According to harmonic phonons (r2SCAN+U, with PBEsol+U's Born charges), MnCr2O4 in Fd-3m (element: Cr) has a r2SCAN+U top-to-bottom frequency ratio of the first phonon gap (1 if gapless) of 1.02, an E_ZPE (r²SCAN+U) of 73.8 meV atom⁻¹, a S_vib (298 K, r2SCAN+U) of 107.1 J/(mol K), a CV at 298 K (harmonic, r²SCAN+U) of 127.4 J/(mol K), a centroid of the Cr partial vibrational DOS (r2SCAN+U) of 325 cm^-1 and a r2SCAN+U mean force constant of Cr of 377 N/m.

At the r2SCAN+U, harmonic level, CuKO2 in Pmmm, #47 shows a r2SCAN+U top-to-bottom frequency ratio of the first phonon gap (1 if gapless) of 1.18, an E_ZPE (r²SCAN+U) of 59.5 meV atom⁻¹ and a S_vib (298 K, r2SCAN+U) of 91.2 J/(mol K).

According to r2SCAN+U, harmonic, CuLi5O3 in Imm2, #44 has a r2SCAN+U top-to-bottom frequency ratio of the first phonon gap (1 if gapless) of 1, an E_ZPE (r²SCAN+U) of 71.0 meV atom⁻¹, a S_vib (298 K, r2SCAN+U) of 149.4 J/(mol K) and a r2SCAN+U lattice heat capacity per unit volume at 298 K in the harmonic approximation of 3.61 MJ/(m³·K).

According to harmonic phonons (r2SCAN+U, with PBEsol+U's Born charges), alpha-Sr2VO4 in I4/mmm has a r2SCAN+U top-to-bottom frequency ratio of the first phonon gap (1 if gapless) of 1, an E_ZPE (r²SCAN+U) of 56.0 meV atom⁻¹, a S_vib (298 K, r2SCAN+U) of 157.5 J/(mol K) and a CV at 298 K (harmonic, r²SCAN+U) of 142.8 J/(mol K). When it is measured, the heat capacity is 158 J/(mol K) (280.4 K, quoted from the authors' unpublished work).